DFT results

Within HSE06 hybrid DFT, K3ScU2Se6 (C2/m) is found to have a theoretical direct band gap of 0.89 eV.
cubic ordered In₀.₇₅Ga₀.₂₅Sb (P4̄3m) was studied in HSE06 hybrid DFT, where its theoretical direct band gap equals 0.40 eV.
Within HSE06 hybrid DFT, triclinic Tl₂U₃O₈(TeO₃)₂ (P1̄) is found to have a theoretical direct band gap of 3.88 eV, a theoretical SOC-corrected band gap of 3.48 eV and a theoretical direct band gap with SOC of 3.58 eV.
cubic magnesium thiochromite (MgCr₂S₄) (Fd3̄m) was studied in GW (G0W0 from r²SCAN), where its theoretical direct band gap equals 2.54 eV, its theoretical SOC-corrected band gap equals 2.54 eV, its VBM splitting between the two spin channels equals 0.56 eV, its magnitude of the conduction-band-edge exchange splitting equals 0.11 eV, its quasiparticle renormalization factor Z at the VBM equals 0.70 and its renormalisation factor Z at the conduction-band minimum equals 0.71.
orthorhombic Li₂Sr₄Cd₃P₆ (Cmcm) was studied in HSE06 hybrid DFT, where its theoretical direct band gap equals 1.39 eV and its theoretical SOC-corrected band gap equals 1.33 eV.
Within r2SCAN meta-GGA, orthorhombic BiRhO₃ (Pnma) is found to have a theoretical direct band gap of 0.90 eV and a theoretical SOC-corrected band gap of 0.61 eV. In experiments on it, the band gap is 1.3 eV (powder, diffuse reflectance).
orthorhombic Y₄AlSbS₉ (Aea2) was studied in HSE06 hybrid DFT, where its theoretical direct band gap equals 3.28 eV, its theoretical SOC-corrected band gap equals 3.14 eV and its theoretical direct band gap with SOC equals 3.22 eV.
Within HSE06 hybrid DFT, monoclinic Rb₂CdPuS₄ (P2/m) is found to have a theoretical direct band gap of 1.42 eV.
Within HSE06 hybrid DFT, Ag2PdCl4 (Cmce) is found to have a theoretical direct band gap of 2.43 eV and a theoretical SOC-corrected band gap of 2.31 eV.
CaMn2(P2O7)2 (P1) was studied in HSE06 hybrid DFT, where its theoretical direct band gap equals 3.25 eV.
Within HSE06 hybrid DFT, orthorhombic CdCr₂SeS₃ (Imm2) is found to have a theoretical direct band gap of 1.90 eV.
monoclinic Rb₃CdB₅O₁₀ (P2₁/c) was studied in HSE06 hybrid DFT, where its theoretical direct band gap equals 5.55 eV and its theoretical SOC-corrected band gap equals 5.49 eV.
monoclinic strontium zinc tungstate was studied in GW (G0W0 from r²SCAN), where its theoretical direct band gap equals 5.18 eV, its quasiparticle renormalization factor Z at the VBM equals 0.77, its renormalisation factor Z at the conduction-band minimum equals 0.80, its theoretical SOC-corrected band gap equals 4.97 eV and its theoretical direct band gap with SOC equals 5.00 eV.
Within HSE06 hybrid DFT, tetragonal SrAg₂F₈ (I4̄) is found to have a theoretical direct band gap of 3.82 eV and a theoretical SOC-corrected band gap of 3.77 eV.
Within HSE06 hybrid DFT, hexagonal LaTeF (P6̄m2) is found to have a theoretical direct band gap of 1.39 eV, a theoretical SOC-corrected band gap of 1.09 eV and a theoretical direct band gap with SOC of 1.09 eV.
Ge3SiO8 (P21/c) was studied in HSE06 hybrid DFT, where its theoretical direct band gap equals 4.44 eV.